At the GGA-PBEsol level, Zr6CN5 (P-31m) (remark: without LO-TO splitting) shows an ω_max(Γ) of 679 1/cm.
According to r²SCAN, orthorhombic La2TiO5 (remark: without LO-TO splitting) has an ω_max(Γ) of 826 1/cm.
According to GGA-PBEsol, BeHgZn2Te4 (I-4) (remark: without LO-TO splitting) has an ω_max(Γ) of 425 1/cm.
At the GGA-PBEsol level, HfTiPd (P4/nmm) (lattice parameters set to HfTiCu values) (remark: without LO-TO splitting) shows an ω_max(Γ) of 315 1/cm.
According to GGA-PBEsol, LaNiAl3 (I-4m2) (remark: without LO-TO splitting) has an ω_max(Γ) of 399 1/cm.
According to r²SCAN, Ca3Co(CN)3 (P63/m) (remark: without LO-TO splitting) has an ω_max(Γ) of 1798 1/cm.
At the PET-OMAD-S (machine-learned potential) level, Sc3Ir2Zn (P4/mmm) (remark: without LO-TO splitting) shows an ω_max(Γ) of 297 1/cm.
According to r²SCAN, ScN (scandium nitride) (P-6m2) (remark: without LO-TO splitting) has an ω_max(Γ) of 336 1/cm. As measured, ScN (Fm-3m) has a highest zone-centre phonon of 340.7 cm⁻¹ (film, spectroscopic ellipsometry).
At the PET-MAD-S 1.6 (machine-learned potential) level, ordered Nb0.5Ta0.5W0.5Mo0.5 (Pmmm) (remark: without LO-TO splitting) shows an ω_max(Γ) of 212 1/cm.
At the LDA level, ordered Sn0.375Ge0.625 (P-43m) (remark: without LO-TO splitting) shows an ω_max(Γ) of 249 1/cm.
At the r²SCAN+rVV10 level, Ca6N2Te3 (R-3c) (remark: without LO-TO splitting) shows an ω_max(Γ) of 521 1/cm.
According to r²SCAN, MgMnSc4S8 (R3m) (remark: without LO-TO splitting) has an ω_max(Γ) of 367 1/cm.
According to EAM (force field), Al3W2Mo (P2/m) (remark: without LO-TO splitting) has an ω_max(Γ) of 292 1/cm.
At the HSEsol level, Ag2S3 (Fdd2) (remark: without LO-TO splitting) shows an ω_max(Γ) of 489 1/cm.
According to N12, CdSiP2 (cadmium silicon phosphide) (I-42d) (+1% axial strain in the [100] direction) (remark: without LO-TO splitting) has an ω_max(Γ) of 487 1/cm.
At the r²SCAN level, orthorhombic tin tungstate (remark: has imaginary modes; without LO-TO splitting) shows an ω_max(Γ) of 975 1/cm. In experiments on it, the highest zone-centre phonon is 778 cm⁻¹ (powder, micro-Raman spectroscopy).
At the PET-OMat-S (machine-learned potential) level, CsRbMgH4 (Cmcm) (remark: without LO-TO splitting) shows an ω_max(Γ) of 1144 1/cm.
According to r²SCAN, Sr2In2O2Te3 (C2/m) (remark: without LO-TO splitting) has an ω_max(Γ) of 515 1/cm.
At the r²SCAN level, RaHfO3 (Pm-3m) (remark: without LO-TO splitting) shows an ω_max(Γ) of 475 1/cm.
According to r²SCAN, Zr2Pd2AlBi (I-42d) (remark: without LO-TO splitting) has an ω_max(Γ) of 291 1/cm.
At the r²SCAN level, Sc2CrTeO8 (Cmmm) (remark: without LO-TO splitting) shows an ω_max(Γ) of 787 1/cm.
According to GGA-PBEsol, SnCd3SSe3 (R3m) (P = 1.5 GPa) (remark: without LO-TO splitting) has an ω_max(Γ) of 220 1/cm.
According to r²SCANh, CsCdAuTe2 (Cccm) (remark: without LO-TO splitting) has an ω_max(Γ) of 193 1/cm.
At the r²SCAN level, AgScSeS (Cm) (remark: without LO-TO splitting) shows an ω_max(Γ) of 304 1/cm.
According to HSE, HfV2C2 (Immm) (remark: without LO-TO splitting) has an ω_max(Γ) of 710 1/cm.
At the PET-MAD-S 1.6 (machine-learned potential) level, ordered SnS0.25Se0.5Te0.25 (P2/m) (lattice parameters set to Pb4SSe2Te values) (remark: without LO-TO splitting) shows an ω_max(Γ) of 131 1/cm.
According to r²SCAN+D3(BJ)-ATM, Ca2NI (P63/mmc) (remark: without LO-TO splitting) has an ω_max(Γ) of 476 1/cm.
According to r²SCAN+D3(BJ), CBr2Se4 (Pna21) (remark: without LO-TO splitting) has an ω_max(Γ) of 898 1/cm.
According to r²SCAN, NaCu2NbS4 (Ama2) (remark: without LO-TO splitting) has an ω_max(Γ) of 457 1/cm.
At the r²SCAN+U level, MgCo2V2O8 (C2/m) (remark: without LO-TO splitting) shows an ω_max(Γ) of 850 1/cm.
According to HSE, CaYPt2 (P4/mmm) (+1.5% axial strain in the [001] direction) (remark: without LO-TO splitting) has an ω_max(Γ) of 222 1/cm.
At the r²SCAN level, ordered BaGe0.5Si1.5O5 (P21) (remark: without LO-TO splitting) shows an ω_max(Γ) of 1142 1/cm.